Computed values

ordered Hf₀.₅Zr₁.₅Pt (space group P4mm, #99) by PET-OMAD-S (machine-learned potential) → volume 19 Å3/atom
AgPdLuMg (space group F4̄3m, #216) by r2SCAN+D3(BJ) → volume 19 Å3/atom
Be₃ZnMg₂As₃H₃ (space group R3, #146) by PET-OMat-S (machine-learned potential) → volume 13 Å3/atom
galena (PbS) by r2SCAN+rVV10 → volume 26 Å3/atom [lab value: volume = 25.98 Å³/atom (200 K, diffraction)]
SnRhV₆ (space group Pm3̄, #200) by r2SCAN → volume 14 Å3/atom
Ag₂Mg₉Sr₃ (space group Immm, #71) by r2SCAN → volume 28 Å3/atom
Tl3AsS4 (space group Pnma) by revPBE+D3 (remark: D3 may have made this false) → volume 33 Å3/atom [lab value: volume = 27.39 Å³/atom (diffraction)]
Ti₂Hf₃Pb₅O₁₅ (space group R3m, #160), pressure: 15 GPa by HSE06 → volume 12 Å3/atom
ZnMgTeS (space group P3m1, #156) by r2SCAN+rVV10 → volume 25 Å3/atom
Pt₃CuO₆ (space group Cmmm, #65) by r2SCAN+U → volume 11 Å3/atom
AgC₁₂N₂H₈Cl (space group C2, #5) by r2SCAN+rVV10 → volume 10 Å3/atom [lab value: volume = 11.08 Å³/atom (296 K, diffraction)]
Ti₅Cu₂S₁₀ (space group P1̄, #2) by r2SCAN → volume 17 Å3/atom
MgPbSe₂ (space group Pmmn, #59) by vdW-DF3-opt2 → volume 29 Å3/atom
AlTi₃C (space group Pm3̄m, #221) by PBEsol → volume 14 Å3/atom
In₈TaHf₃ (space group I4/mmm, #139) by PBEsol → volume 22 Å3/atom
Y₂S₂Se (space group Immm, #71) by r2SCAN → volume 28 Å3/atom
Ti₂₉N₃₁ (space group P4/mmm, #123) by r2SCAN → volume 10 Å3/atom
Mg₇Ca (space group P6̄m2, #187) by MEAM (force field) → volume 25 Å3/atom
Co₃Ni (space group P4/mmm, #123) by vdW-DF2 → volume 12 Å3/atom
C10H15N3O8 (space group P1), at 2 GPa by r2SCAN+D3(BJ) → volume 8 Å3/atom [lab value: C10H15N3O8 (P1) at ambient pressure: volume = 8.78 Å³/atom (291 K, diffraction)]
ULi₂Cs₂Te₄ (space group C2/m, #12) by r2SCAN+rVV10 → volume 35 Å3/atom
BiInAg₄ (space group F4̄3m, #216) by r2SCAN → volume 21 Å3/atom
Al₄Fe₃Mn₂ (space group P3̄m1, #164), pressure: 12 GPa by PBEsol → volume 11 Å3/atom
Ga₅Co₂Sr (space group Immm, #71) by r2SCAN → volume 17 Å3/atom